fluorite-type PtGa2 was studied in r²SCAN (remark: without LO-TO splitting), where its highest Γ-point phonon frequency equals 168 cm^-1.
Within PBEsol, rhombohedral CaIrGaAl in R3m (remark: without LO-TO splitting) is found to have a highest Γ-point phonon frequency of 363 cm^-1.
Within r2SCAN+U+rVV10, CoC4O4·4H2O in C2/c (remark: without LO-TO splitting) is found to have a highest Γ-point phonon frequency of 3692 cm^-1.
Within PET-OMAD-S+D3(BJ) (machine-learned potential), trigonal Hf4SnS7Se3 in P3m1 (remark: without LO-TO splitting) is found to have a highest Γ-point phonon frequency of 343 cm^-1.
VPd3 in P63/mmc was studied in rVV10 (remark: without LO-TO splitting), where its highest Γ-point phonon frequency equals 234 cm^-1.
cubic Cu2Hg2SF6 in Fd-3m was studied in PBEsol+U (remark: has imaginary modes; without LO-TO splitting), where its highest Γ-point phonon frequency equals 463 cm^-1.
Within r²SCAN, HfRu2B2 in I4/mmm (remark: without LO-TO splitting) is found to have a highest Γ-point phonon frequency of 500 cm^-1.
cubic HfMnAuRh in F-43m was studied in SOGGA11 (remark: without LO-TO splitting), where its highest Γ-point phonon frequency equals 165 cm^-1.
RuPb in Pm-3m was studied in LDA (remark: without LO-TO splitting), where its highest Γ-point phonon frequency equals 144 cm^-1.
chalcopyrite magnesium germanium phosphide was studied in r²SCAN (remark: without LO-TO splitting), where its highest Γ-point phonon frequency equals 389 cm^-1.
monoclinic SrAl2O4 (strontium aluminate) in P2_1 was studied in r²SCAN (remark: without LO-TO splitting), where its highest Γ-point phonon frequency equals 898 cm^-1.
Within rVV10, hexagonal WSSe in P-6m2 (under +3.6% shear between [1-100] and [0001]) (remark: without LO-TO splitting) is found to have a highest Γ-point phonon frequency of 404 cm^-1. In the lab, WSSe (Janus 2H-type monolayer, P3m1) shows a highest zone-centre phonon of 420 cm⁻¹ (monolayer, 298 K, Raman).
monoclinic Mg3Hf2TiN6 in C2/m was studied in r²SCAN (remark: has imaginary modes; without LO-TO splitting), where its highest Γ-point phonon frequency equals 695 cm^-1.
rhombohedral MgCd2Zn2Te5 in R3m was studied in PBEsol (remark: without LO-TO splitting), where its highest Γ-point phonon frequency equals 273 cm^-1.
Within MACE-MPA-0 (machine-learned potential), orthorhombic TaTiN2 in Pmma (remark: without LO-TO splitting) is found to have a highest Γ-point phonon frequency of 519 cm^-1.
AuPbBi in P3m1 (on the lattice of AuSnBi) was studied in PET-OMat-S (machine-learned potential) (remark: without LO-TO splitting), where its highest Γ-point phonon frequency equals 121 cm^-1.
Within LDA, monoclinic AlInGaBAs4 in Pm (at a pressure of 6 GPa) (remark: without LO-TO splitting) is found to have a highest Γ-point phonon frequency of 619 cm^-1.
tetragonal YFe(AsO4)2 in I-4m2 was studied in r2SCAN+U (remark: without LO-TO splitting), where its highest Γ-point phonon frequency equals 930 cm^-1.
orthorhombic LaInSe2 in Pmn2_1 was studied in PET-OMat-S (machine-learned potential) (remark: without LO-TO splitting), where its highest Γ-point phonon frequency equals 186 cm^-1.
Within r²SCAN, NiAs-type AlAs in P63/mmc (remark: without LO-TO splitting) is found to have a highest Γ-point phonon frequency of 412 cm^-1. Experimentally, AlAs (zinc blende, F-43m) has a highest zone-centre phonon of 363 cm⁻¹ (Raman).
cubic indium nitride was studied in r²SCAN (remark: without LO-TO splitting), where its highest Γ-point phonon frequency equals 459 cm^-1. In experiments on InN (F-43m), the highest zone-centre phonon is 457 cm⁻¹ (film, Raman scattering).
Within PBEsol, rhombohedral Al7As2Sb5 in R3m (remark: without LO-TO splitting) is found to have a highest Γ-point phonon frequency of 359 cm^-1.
zinc-blende GaP in F-43m was studied in LDA (remark: without LO-TO splitting), where its highest Γ-point phonon frequency equals 365 cm^-1. In experiments on it, the highest zone-centre phonon is 367 cm⁻¹ (zinc blende, Raman spectroscopy).
LuHfZr2N4 in P2/m was studied in SevenNet-l3i5 (machine-learned potential) (remark: without LO-TO splitting), where its highest Γ-point phonon frequency equals 498 cm^-1.